Simulation summary

MnFe2Co4Ge (I4/mmm) | DFT-r2SCAN | largest atomic magnetic moment: 3.33 Bohr magnetons | magnetization: 1.90 T | magnitude of the spin polarization at the Fermi level: 100 % | magnetic energy difference ΔE = E_other − E_FM (lowest-energy other order): 179 meV per magnetic atom
NaGd2O2 (I4/mmm) | r2SCAN+rVV10 | largest atomic magnetic moment: 6.89 Bohr magnetons | magnetization: 0.00 T | magnitude of the spin polarization at the Fermi level: 0.00 % | magnetic energy difference ΔE = E_other − E_FM (lowest-energy other order): -23 meV per magnetic atom
Fe4CoAl4Si (Pm) | DFT-r2SCAN | largest atomic magnetic moment: 2.01 Bohr magnetons | magnetization: 0.07 T | magnitude of the spin polarization at the Fermi level: 22 %
CuCrO2 (P63/mmc) | r2SCAN+U | largest atomic magnetic moment: 2.44 Bohr magnetons | magnetization: 0.00 T | magnetic energy difference ΔE = E_other − E_FM (lowest-energy other order): -6.7 meV per magnetic atom [lab value: CuCrO2 (R-3m): ordered moment = 2.8 μB (for Cr, give or take 0.2, the largest moment of an elliptical helix, at 5 K, by neutron diffraction, on a single crystal)]
Na4CaFe3(PO4)4 (P2/m) | r2SCAN+U (remark: the magnetic order is undecided) | largest atomic magnetic moment: 3.47 Bohr magnetons | magnetization: 0.15 T | magnetic energy difference ΔE = E_other − E_FM (lowest-energy other order): -2 meV per magnetic atom
CaLaC (C2/m) | DFT-r2SCAN (remark: the magnetic order is undecided) | largest atomic magnetic moment: 0.10 Bohr magnetons | magnetization: 0.07 T | magnitude of the spin polarization at the Fermi level: 17 %
Ba2Ti2Fe2As4O (I4/mmm) | DFT-r2SCAN | largest atomic magnetic moment: 2.89 Bohr magnetons | magnetization: 0.00 T | magnitude of the spin polarization at the Fermi level: 0.00 % | magnetic energy difference ΔE = E_other − E_FM (lowest-energy other order): -256 meV per magnetic atom
Pb2CdMn2Se3Br4 (C2/m) | r2SCAN+U+rVV10 | largest atomic magnetic moment: 4.45 Bohr magnetons | magnetization: 0.00 T | magnetic energy difference ΔE = E_other − E_FM (lowest-energy other order): -20 meV per magnetic atom
YTiGe (I4/mmm) | DFT-r2SCAN | largest atomic magnetic moment: 0.99 Bohr magnetons | magnetization: 0.34 T | magnitude of the spin polarization at the Fermi level: 42 % | magnetic energy difference ΔE = E_other − E_FM (lowest-energy other order): 88 meV per magnetic atom
Cd2Ni2SnSbO8 (P2/m) | DFT-r2SCAN | largest atomic magnetic moment: 1.64 Bohr magnetons | magnetization: 0.00 T | magnitude of the spin polarization at the Fermi level: 0.00 % | magnetic energy difference ΔE = E_other − E_FM (lowest-energy other order): -5 meV per magnetic atom
Nb3Cr2In (P-1) | DFT-r2SCAN | largest atomic magnetic moment: 2.50 Bohr magnetons | magnetization: 0.00 T | magnitude of the spin polarization at the Fermi level: 1 %
TbBr (R-3m) | optB86b-vdW (remark: 4f moments left out) | largest atomic magnetic moment: 0.13 Bohr magnetons | magnetization: 0.00 T | magnetic energy difference ΔE = E_other − E_FM (lowest-energy other order): -7 meV per magnetic atom
Ni3Pt13Cu2 (Cmmm) | DFT-r2SCAN (remark: the magnetic order is undecided) | largest atomic magnetic moment: 1.10 Bohr magnetons | magnetization: 0.25 T | magnitude of the spin polarization at the Fermi level: 13 % | magnetic energy difference ΔE = E_other − E_FM (lowest-energy other order): 2 meV per magnetic atom
Ba5Mn2Cu2Al2As6Te2 (I-4m2) | DFT-r2SCAN | largest atomic magnetic moment: 3.91 Bohr magnetons | magnetization: 0.00 T | magnetic energy difference ΔE = E_other − E_FM (lowest-energy other order): -471 meV per magnetic atom
YRu2 (Fd-3m) | DFT-r2SCAN (remark: the magnetic order is undecided) | largest atomic magnetic moment: 0.20 Bohr magnetons | magnetization: 0.07 T | magnitude of the spin polarization at the Fermi level: 44 % | magnetic energy difference ΔE = E_other − E_FM (lowest-energy other order): 2 meV per magnetic atom
IrWO6 (R-3) | DFT-r2SCAN | largest atomic magnetic moment: 0.60 Bohr magnetons | magnetization: 0.00 T | magnitude of the spin polarization at the Fermi level: 0.00 % | magnetic energy difference ΔE = E_other − E_FM (lowest-energy other order): -71.3 meV per magnetic atom
Bi3MnNb12O36 (P1) | HSEsol (remark: the magnetic order is undecided) | largest atomic magnetic moment: 3.29 Bohr magnetons | magnetization: 0.07 T
Ba4Tc3O12 (R-3m) | DFT-r2SCAN (remark: the magnetic order is undecided) | largest atomic magnetic moment: 1.31 Bohr magnetons | magnetization: 0.00 T
Heusler Co2FeSi | DFT-r2SCAN | largest atomic magnetic moment: 3.10 Bohr magnetons | magnetization: 1.59 T | magnitude of the spin polarization at the Fermi level: 70 % | magnetic energy difference ΔE = E_other − E_FM (lowest-energy other order): 183.7 meV per magnetic atom [lab value: ordered moment = 2.6 μB (L2_1 full Heusler, for Fe, 300 K, XMCD at L2), saturation magnetisation = 1.546 T (bulk)]
AgFe4F14 (P21/c) | DFT-HSE06 | largest atomic magnetic moment: 4.13 Bohr magnetons | magnetization: 0.00 T | magnetic energy difference ΔE = E_other − E_FM (lowest-energy other order): -88 meV per magnetic atom
Cu3(BO3)2 (P6/m) | r2SCAN+U (remark: the magnetic order is undecided) | largest atomic magnetic moment: 0.71 Bohr magnetons | magnetization: 0.06 T | magnetic energy difference ΔE = E_other − E_FM (lowest-energy other order): -8 meV per magnetic atom
ZnCr(BO3)2 (R-3) | r2SCAN+U | largest atomic magnetic moment: 1.82 Bohr magnetons | magnetization: 0.26 T | magnetic energy difference ΔE = E_other − E_FM (lowest-energy other order): 10 meV per magnetic atom
ZrVW (Imma) | r2SCAN+rVV10 (remark: the magnetic order is undecided) | largest atomic magnetic moment: 0.31 Bohr magnetons | magnetization: 0.00 T | magnitude of the spin polarization at the Fermi level: 0.00 % | magnetic energy difference ΔE = E_other − E_FM (lowest-energy other order): -1 meV per magnetic atom
ZnMnSe2 (R3m) | DFT-r2SCAN | largest atomic magnetic moment: 4.23 Bohr magnetons | magnetization: 0.00 T | magnetic energy difference ΔE = E_other − E_FM (lowest-energy other order): -93 meV per magnetic atom
NbFeSb (Pnma) | DFT-r2SCAN | largest atomic magnetic moment: 2.09 Bohr magnetons | magnetization: 0.00 T | magnitude of the spin polarization at the Fermi level: 0.00 % | magnetic energy difference ΔE = E_other − E_FM (lowest-energy other order): -53 meV per magnetic atom
Sc2VON2 (P-3m1) | DFT-r2SCAN (remark: the magnetic order is undecided) | largest atomic magnetic moment: 1.62 Bohr magnetons | magnetization: 0.00 T
Co8Ge (I4/mmm) | DFT-r2SCAN | largest atomic magnetic moment: 1.89 Bohr magnetons | magnetization: 1.65 T | magnitude of the spin polarization at the Fermi level: 57 % | magnetic energy difference ΔE = E_other − E_FM (lowest-energy other order): 221 meV per magnetic atom
Co2Ni6Cu2H5 (R-3m) | DFT-r2SCAN (remark: the magnetic order is undecided) | largest atomic magnetic moment: 2.03 Bohr magnetons | magnetization: 0.00 T | magnitude of the spin polarization at the Fermi level: 0.00 % | magnetic energy difference ΔE = E_other − E_FM (lowest-energy other order): -3 meV per magnetic atom
NaCa3RuO6 (R-3c) | DFT-r2SCAN | largest atomic magnetic moment: 1.55 Bohr magnetons | magnetization: 0.00 T | magnetic energy difference ΔE = E_other − E_FM (lowest-energy other order): -30 meV per magnetic atom
NbO2 (Pbcn) | r2SCAN+rVV10 | largest atomic magnetic moment: 0.47 Bohr magnetons | magnetization: 0.32 T | magnitude of the spin polarization at the Fermi level: 67 % | magnetic energy difference ΔE = E_other − E_FM (lowest-energy other order): 10 meV per magnetic atom
Hg7Cd8PtTe8S8 (P1) | r2SCAN+rVV10 | largest atomic magnetic moment: 0.50 Bohr magnetons | magnetization: 0.00 T | magnetic energy difference ΔE = E_other − E_FM (lowest-energy other order): -35 meV per magnetic atom